DFT results

compound & symmetry & case & measured & functional & surface electron affinity (EA) [eV] \\
\hline
(01-12) Te2TlY surface & R-3m & top layer Te, then TlY, from the bulk band edges & - & HSE & 3.93 \\
(10-10) AlGeO3 surface & P-31m & top layer AlO2, then Ge2O2, from the bulk band edges & - & HSE & 2.49 \\
(11-20) KScSe2 surface & R-3m & film 5.9 angstroms in thickness & - & HSE & 2.56 \\
(100) ClNa3O surface & Pm-3m & top layer a half-occupied layer of NaCl, then Na2O, from the bulk band edges & - & HSE & 0.87 \\
(110) magnesium silicide surface & Fm-3m & top layer Mg2Si, then Mg2Si, from the bulk band edges & - & HSE & 3.56 \\
(10-10) calcium hydroxychloride surface & P63mc & top layer a half-occupied layer of O2H2, then CaCl, from the bulk band edges & - & r²SCAN & 1.61 \\
BeZnS2 & Pmn21 & (010) surface, 14.5 Å film & - & r²SCAN & 2.92 \\
(110) P4SiSnZn2 surface & I-4 & top layer ZnSnP2, then P, from the bulk band edges & - & r²SCAN & 3.95 \\
(100) O6Sn2Ti surface & P42/mnm & top layer 3 O, then TiSn2, from the bulk band edges & - & r²SCAN & 5.83 \\
LaF3 & P63cm & (10-10) surface, ending in F over LaF, F and LaF3, from the bulk band edges & - & HSE & -0.60 \\
(100) defect chalcopyrite zinc gallium telluride surface & - & top layer 2 Te, then ZnGa2, from the bulk band edges & - & r²SCAN+rVV10 & 4.39 \\
(100) CaO5Ti2 surface & Pbam & top layer 2 O, then Ca and TiO2, from the bulk band edges & - & HSE & 3.79 \\
(110) silica surface & Cc & top layer O, then Si, from the bulk band edges & SiO2 (amorphous): surface electron affinity = 0.9 eV (300 K, approximate) & HSE & 1.98 \\
InGaAs2 & I-42d & (110) surface, 12.5 Å film & - & PBEsol+D3(BJ) & 4.18 \\
monoclinic Y2O3 & C2/m & (20-1) surface, ending in O over O and 2 Y, from the bulk band edges & Y2O3 (Ia-3): surface electron affinity = 1.84 eV & HSE & 1.62 \\
(110) CuInSSe surface & Cc & top layer S, then In, from the bulk band edges & - & r²SCAN & 5.05 \\
(110) ordered CdTe0.25Se0.75 surface & P-43m & top layer Cd2Se2, then Cd2TeSe, from the bulk band edges & - & r²SCAN+rVV10 & 4.88 \\
(100) vanadium monosulfide surface & Cmcm & top layer S, then V, from the bulk band edges & - & HSE & 3.01 \\
(101) ZrCuSiAs-type AsLaMnO surface & - & top layer La, then MnO, from the bulk band edges & - & HSE & 1.29 \\
MgB4 & Pnma & (001) surface, ending in 2 B over MgB2, from the bulk band edges & - & r²SCAN & 3.73 \\
(100) ordered Cd0.5Zn0.5S surface & P-4m2 & film 9.8 angstroms in thickness & - & DFT-LDA & 4.09 \\
(110) ordered Cd0.75Hg0.25Se surface & Pmc21 & film 11.3 angstroms in thickness & - & r²SCAN & 4.46 \\
(100) C4H16I4N2O2Pb surface & P21/c & top layer OH, then H, H and H, from the bulk band edges & - & HSE & 3.30 \\
(11-20) hexagonal zinc telluride surface & P63mc & top layer ZnTe, then ZnTe, from the bulk band edges & ZnTe (F-43m): surface electron affinity = 3.53 eV & HSE & 3.18 \\
(100) Ga3Ru surface & P42/mnm & top layer a half-occupied layer of Ga, then RuGa2, from the bulk band edges & - & HSE & 4.04 \\
(2-1-11) B2BiFO4 surface & P32 & top layer O, then BO, from the bulk band edges & - & HSE & 1.97 \\
(001) MgN2Zr surface & I41/amd & top layer N, then MgZr, from the bulk band edges & - & HSE & 3.17 \\
IO2F & P212121 & (100) surface, ending in F over I and O, from the bulk band edges & - & HSE & 3.53 \\
(110) CuInSTe surface & Cc & top layer Cu, then S, from the bulk band edges & - & HSE & 4.67 \\
(11-20) BeS5Zn4 surface & R3m & film 7.4 angstroms in thickness & - & HISS & 2.87 \\
(100) CoO6Sr3Zn surface & C2/c & top layer O, then Sr, from the bulk band edges & - & r²SCAN+U & 3.74 \\
(100) ClO3RbU surface & P21/m & top layer Rb, then O, from the bulk band edges & - & r²SCAN & 3.71 \\